Values from experiment

HCNO (C2/c, 48 atoms per cell, diffraction) by measurement -> unit cell volume 471.5 Å³
SrAl12O19 (P63/mmc, Z = 2) by measurement -> unit cell volume 596.2 Å³